Q: What does r2SCAN+rVV10 give for Cs6CdO4 in P63mc?
A: The energy of formation is -1.3 eV/atom.

Task: estimate the LDA result for Pt2CuPbO6 in Cmmm (remark: doubtful).
Answer: energy of formation -1.0 eV/atom

Q: What does HSE06 give for AuK2I3Br2 in P-1?
A: The energy of formation is -1.0 eV/atom.

Task: estimate the r2SCAN result for MnFeVGeN in Fmmm (remark: doubtful: it includes the strain energy of another functional's geometry).
Answer: energy of formation -0.3 eV/atom

Task: estimate the LDA result for Mn2OsSi in F-43m (remark: not the ground state; doubtful: it includes the strain energy of another functional's geometry).
Answer: energy of formation 0.0 eV/atom

Task: estimate the r2SCAN result for Ta6MoPt in I4/mmm.
Answer: energy of formation -0.3 eV/atom

Q: What does r2SCAN+rVV10 give for Cs3SbSeS3 in R3c?
A: The energy of formation is -1.1 eV/atom.

Q: What does HSE06+D3 give for Ba2EuSbO6 in Fm-3m?
A: The energy of formation is -2.7 eV/atom.

Q: What does MS-PBEl give for SrFe2S4 in I4/m (remark: doubtful: it includes the strain energy of another functional's geometry)?
A: The energy of formation is -0.9 eV/atom.

Q: What does r2SCAN0 give for defect chalcopyrite ZnGa2S4 in I-4?
A: The energy of formation is -1.0 eV/atom.

Q: What does r2SCAN give for Th2N2Se in P63/mmc?
A: The energy of formation is -2.2 eV/atom.

Q: What does r2SCAN give for V4PtS8 in P63/mmc?
A: The energy of formation is -1.0 eV/atom.

Q: What does optB86b-vdW give for Ag3Au2 in C2/m (remark: doubtful: it includes the strain energy of another functional's geometry)?
A: The energy of formation is -0.1 eV/atom.

Task: estimate the r2SCAN result for Mg9In4 in I4/m.
Answer: energy of formation -0.1 eV/atom

Q: What does MACE-MPA-0 (machine-learned potential) give for VTi2Ge2Si4 in C222?
A: The energy of formation is -0.5 eV/atom.

Q: What does r2SCAN give for Ti5Sr2Ba3O15 in C2/m?
A: The energy of formation is -3.4 eV/atom.

Q: What does r2SCAN give for RbLiMo3O10 in Pnma?
A: The energy of formation is -2.2 eV/atom.

Q: What does r2SCAN give for Zr4PdSi in P4/mcc?
A: The energy of formation is -0.6 eV/atom.

Task: estimate the PBEsol result for Mg7CdS5Se3 in P3m1.
Answer: energy of formation -1.2 eV/atom

Q: What does r2SCAN+U give for Fe2Ba3TeO9 in P63mc?
A: The energy of formation is -2.3 eV/atom.

Task: estimate the r2SCAN result for KCd4P3 in R-3m.
Answer: energy of formation -0.3 eV/atom

Q: What does BEEF-vdW give for Ni3W in P4/mmm?
A: The energy of formation is 0.1 eV/atom.

Experimentally, AgI (P63mc) has a formation enthalpy of -61.8 kJ/mol, or -0.32 eV/atom (iodargyrite, 298 K).
Task: estimate the r2SCAN+rVV10 result for β-AgI in P63mc.
Answer: energy of formation -0.2 eV/atom

Q: What does r2SCAN+D3(BJ) give for PoTe3Se8 in C2?
A: The energy of formation is 0.0 eV/atom.

Task: estimate the rMS-RPBEl result for Mo2NbTa in F-43m.
Answer: energy of formation -0.1 eV/atom

Q: What does r2SCAN give for Ba3TiNb4O15 in P4bm?
A: The energy of formation is -3.2 eV/atom.

Q: What does r2SCAN+rVV10 give for TiAgKSe3 in P21/m?
A: The energy of formation is -1.1 eV/atom.

Q: What does r2SCAN+D3(BJ) give for GaAl3P3Sb in R3m?
A: The energy of formation is -0.5 eV/atom.

Q: What does r2SCAN give for AlInO3 in P21/m?
A: The energy of formation is -2.5 eV/atom.

Experiment gives Ga2Y (P6/mmm) a formation enthalpy of -204.3 kJ/mol (powder, high-temperature direct synthesis calorimetry).
Q: What does r2SCAN+D4 give for Ga2Y in P6/mmm?
A: The energy of formation is -0.8 eV/atom.

Task: estimate the LDA result for Ni13Nd3B2 in P6/mmm.
Answer: energy of formation -0.4 eV/atom

Task: estimate the r2SCAN result for InCs3O3 in P21/c.
Answer: energy of formation -1.5 eV/atom